r²SCAN+rVV10 run on BeSO4·4H2O [I-4c2] finished: V/N = 9 Å3/atom [lab value: volume = 9.51 Å³/atom (diffraction)]
r2SCAN meta-GGA run on ZrRu2Zn [P4/mmm, tetragonal] finished: Zr 4d PDOS at EF (states/eV/Zr atom) = 0.40, Ru 4d PDOS at EF (states/eV/Ru atom) = 1.25, Zn 3d PDOS at EF (states/eV/Zn atom) = 0.055
r²SCAN+U run on La7Mo7O30 [R-3, rhombohedral] finished: D_calc = 6.09 g cm⁻³, signed distance to the hull of all other phases (positive above) = 1 meV/atom
r2SCAN meta-GGA run on V6Cr5Ni [Immm, orthorhombic] finished: slope of ln(magnetic moment) vs. ln(volume) = 4.35, bulk modulus = 141 GPa
r2SCAN meta-GGA run on La3Pt2Ga3 [P-62m] finished: number of electrons in occupied 5d states per La atom = 2.1, lanthanum 5d band centre (filled states only, Fermi level at zero) = -2.59 eV, number of electrons in occupied 4f states per La atom = 0.2, lanthanum 4f band centre (filled states only, Fermi level at zero) = -1.94 eV, number of electrons in occupied 5d states per Pt atom = 8.9, platinum 5d band centre (filled states only, Fermi level at zero) = -3.39 eV
r²SCAN with HSE06's shift run on amorphous tin indium gallium oxide (Sn0.43In0.39Ga0.18O1.715) (remark: a learned potential made the glass) finished: refractive index at a wavelength of 633 nm = 2.067
r2SCAN meta-GGA run on Sc3Au4Zn2 [C2/m, monoclinic] finished: ρλ along the worst axis = 20.3 ×10⁻¹⁶ Ω m²
HSE06 hybrid DFT run on LuIn6GaN8 [P3m1, trigonal] finished: calculated minimum direct band gap = 1.130 eV
r2SCAN meta-GGA run on YScRuIn [P4mm] finished: magnitude of the In quadrupole coupling constant = 86.6 MHz, maximum indium nuclear quadrupole resonance (NQR) frequency = 14.4 MHz
r2SCAN meta-GGA run on Mg16Al12Ge [Cm, monoclinic] finished: number of electrons in occupied 3p states per Al atom = 3.0, aluminum 3p band centre (filled states only, Fermi level at zero) = -3.31 eV, number of electrons in occupied 4s states per Ge atom = 1.7, germanium 4s band centre (filled states only, Fermi level at zero) = -8.20 eV, number of electrons in occupied 4p states per Ge atom = 3.4, germanium 4p band centre (filled states only, Fermi level at zero) = -3.32 eV
HSE06 + SOC run on ZnMgSe (Zn fraction 0.75)/GeSn (Sn fraction 0.125) heterojunction grown on GaAs(110) finished: valence band discontinuity ΔEv (positive if higher in Zn0.75Mg0.25Se) = -1.99 eV, calculated band gap of Zn0.75Mg0.25Se = 2.55 eV, calculated band gap of Ge0.875Sn0.125 = 0.254 eV
r2SCAN meta-GGA run on Ti2TaIr [P42/mmc, tetragonal] finished: electric field gradient Vzz at Ti = 5.10 ×10²¹ V/m², quadrupole asymmetry parameter for titanium = 0.27, magnitude of the Ti quadrupole coupling constant = 30.5 MHz, maximum titanium nuclear quadrupole resonance (NQR) frequency = 6.48 MHz, electric field gradient Vzz at Ta = 23.8 ×10²¹ V/m², quadrupole asymmetry parameter for tantalum = 0.00
r2SCAN meta-GGA run on TiPd5In2 [I4/mmm, tetragonal] finished: mean interband ε″ (800–2500 nm) = 35
PBEsol + SOC run on BiPdSe [P213] finished: total e–ph coupling constant = 0.40, percentage of the electron-phonon coupling constant λ from the three lowest branches = 13 %, superconducting Tc = 0.21 K, superconducting Tc from anisotropic theory = 0.25 K, superconducting transition temperature from the McMillan formula = 0.25 K, Allen–Dynes Tc = 0.25 K [lab value: superconducting temperature = 1 K]
r²SCAN+U run on Sr6YCr(BO3)6 [R-3] finished: electric field gradient Vzz at Sr = -5.44 ×10²¹ V/m², quadrupole asymmetry parameter for strontium = 0.67, magnitude of the Sr quadrupole coupling constant = 40.1 MHz, maximum strontium nuclear quadrupole resonance (NQR) frequency = 6.43 MHz, electric field gradient Vzz at Y = -4.07 ×10²¹ V/m², quadrupole asymmetry parameter for yttrium = 0.00
r²SCAN+rVV10 run on C6H16Cl2N2O3 [P21] finished: elastic stiffness constant C11 = 25.8 GPa, elastic stiffness constant C12 = 19.9 GPa, elastic stiffness constant C13 = 14.4 GPa, elastic stiffness constant C22 = 38.0 GPa, elastic stiffness constant C23 = 20.0 GPa, elastic stiffness constant C33 = 21.5 GPa